Simulation summary

compound; symmetry; system; expt.; method; remark; result
Rh₄MgSr₂P₃; P4̄m2, no. 115; -; -; DFT-r2SCAN; -; "⟨q_Bader⟩(Sr) 1.36 e; ⟨q_Bader⟩(Mg) 1.55 e; ⟨q_Bader⟩(Rh) -0.63 e; ⟨q_Bader⟩(P) -0.59 e"
Cu₂Y₂Te; P6̄m2, no. 187; -; -; DFT-r2SCAN; metallic, and in good metals electrons carry most of the heat; "electronic thermal conductivity from the Wiedemann–Franz law at room temperature 16 W m-1 K-1; Pugh ratio (K/G) 3.81; longitudinal sound velocity vL 4.04 km s⁻¹; speed of sound (transverse waves) 1.78 km s⁻¹; average sound velocity 2.01 km s⁻¹; Debye temperature TD 210 K; κL,min 0.52 W m-1 K-1"
PbSe₃; P2₁/m, no. 11; -; -; r²SCAN+rVV10; -; K0 18 GPa
wolframite-type magnesium molybdate; P2/c, no. 13; In_{Mg} center, sublattice concentration 1/4; MgMoO4 (C2/m): optical gap 4.97 eV (the energy at which the edge's Urbach tails converge, from 100 to 500 K, by optical absorption, on a single crystal); DFT (LDA); -; "computed maximum bandgap in the neighbourhood of the Fermi energy 2.312 eV; computed energy separation between the highest filled and lowest empty states 0.000 eV"
Fe₆CN₂; P3̄1m, no. 162; pressure: 15 GPa; -; MACE-MPA-0 (machine-learned potential); -; V/N 8.9 Å³/atom
ceria (ceric oxide); Fm3̄m, no. 225; Vac_{O} center; -; r²SCAN with HSE06 band edges; further charges may be stable; "unpaired electron count at charge +2 0.00; unpaired electron count at charge +1 1"
Ti₄FeMgO₁₀; Amm2, no. 38; -; -; r²SCAN+U and HSE06; signs depend on the cell's orientation; "piezoelectric matrix element d15 (strain-charge form) 3.0 pC/N; piezoelectric matrix element d24 (strain-charge form) 0.1 pC/N; piezoelectric matrix element d31 (strain-charge form) 0.6 pC/N; piezoelectric matrix element d32 (strain-charge form) -0.7 pC/N; piezoelectric matrix element d33 (strain-charge form) 0.4 pC/N"
aluminium thiophosphate (AlPS₄); P4̄2c, no. 112; Sᵢ center; -; r²SCAN+rVV10 with HSE06 band edges; -; "E(+1/0) - E_VBM 0.43 eV; donor ionization energy (+1/0) 3.30 eV; E(0/−2) - E_VBM 2.85 eV; E_CBM - E(0/−2) 0.88 eV"
NaTl-type LiGa (111) on a tetragonal Cu₂ZnGeS₄ (001) substrate; -; -; -; r²SCAN+rVV10 with HSE06 band edges; this method failed a lab check: a barrier's change between two metals on one substrate; "electron injection barrier 0.46 eV; hole injection barrier 1.20 eV"
In₁₂ScCa₃; P4/mmm, no. 123; -; -; DFT-r2SCAN; -; "Sc-site Vzz -1.29 ×10²¹ V/m²; scandium electric field gradient (EFG) asymmetry parameter 0.00; unsigned quadrupole coupling constant (QCC) of Sc 6.84 MHz; highest nuclear quadrupole resonance frequency of scandium 1.47 MHz"
Na₂Ca₃B₅O₁₈S₂H₂Cl; C2/c, no. 15; Li_{Ca} center, 4e (0, 0.39, 0.25); -; r²SCAN with HSE06 band edges; further charges may be stable; "unpaired electron count at charge 0 1; unpaired electron count at charge -1 0.00"
SnTiY₂O₇; Imma, no. 74; -; -; DFT-HSE06; -; computed min. direct gap 4.84 eV